Crystal  Space group  Case  Method  Remark  Result  experiment
orthorhombic C13H9CoNO5  Imma, orthorhombic  -  r2SCAN+rVV10  -  convex hull distance ΔE_hull 253 meV/atom; cohesion energy 5.31 eV/atom; theoretical density 1.71 g cm⁻³  -
non-crystalline Ge0.33As0.12Se0.55  -  -  r2SCAN+rVV10  a learned potential made the glass; its conductivities tend to be high  Cahill–Pohl κ_min at 300 K 0.30 W/m·K; Cahill–Pohl κ_min(T → ∞) 0.31 W/m·K; vL 2.44 km s⁻¹; shear wave speed 1.35 km s⁻¹  -
monoclinic CoGe(100) covered by 3C-Ag(111)  -  -  r2SCAN+rVV10  -  W_sep 2.14 J/m^2; shortest interatomic distance across the interface 2.62 Å; Φ(Ag) − Φ(CoGe) -0.0983 eV  -
orthorhombic YF3(010) covered by rhombohedral Ni3Se2(10-11)  -  -  r2SCAN+rVV10  this method failed a lab check: work of separation  W_sep 0.39 J/m^2  -
trigonal InGa3N4  P3m1, trigonal  -  DD-RSH-CAM  -  theoretical width of the largest electronic gap close to EF 2.041 eV; theoretical highest occupied to lowest unoccupied eigenvalue gap 2.041 eV  In0.25Ga0.75N (alloy, wurtzite, P63mc): band gap = 2.71 eV (film, spectroscopic ellipsometry)
tetragonal HfTi3As2  I4mm, tetragonal  -  r2SCAN meta-GGA  -  spectral width of the indefinite-permittivity range 0.00 eV; ⟨ε2^inter⟩ (800–2500 nm) 34  -
YCo2Sn  Fm-3m  -  PBEsol+SOC  -  N(E) within ~0.2 eV of EF 0.483 states/eV per atom; maximum atom-resolved spin moment 0.641 μ_B; max. abs. orbital moment on a single atom 0.034 μ_B  -
tetragonal LaCoSi  P4/nmm, tetragonal  with the lattice vectors of YCoSi  r2SCAN meta-GGA  -  N(E) within ~0.2 eV of EF 0.627 states/eV per atom  -
hexagonal YBr2F  P6_3/mmc, hexagonal  -  r2SCAN+rVV10  -  convex hull distance ΔE_hull 0.0 meV/atom; cohesion energy 4.99 eV/atom; theoretical density 4.69 g cm⁻³  -
rhombohedral CaZrSb2  R3m, rhombohedral  -  MACE-MPA-0 (machine-learned potential)  -  wavenumber of the lowest-lying optical phonon at the Brillouin zone centre (negative if imaginary) 98.49 cm-1  -
tetragonal Ag2HgSnS4  I-42m, tetragonal  -  r2SCAN meta-GGA  -  magnetic moment 0.00 μB per atom  -
monoclinic Ga3SiCN3  Pm, monoclinic  -  r2SCAN meta-GGA  -  elastic modulus c44 132 GPa; elastic modulus c55 113 GPa; elastic modulus c66 112 GPa; elastic modulus c15 2.6 GPa; elastic modulus c25 1.9 GPa; elastic modulus c35 -2.9 GPa  -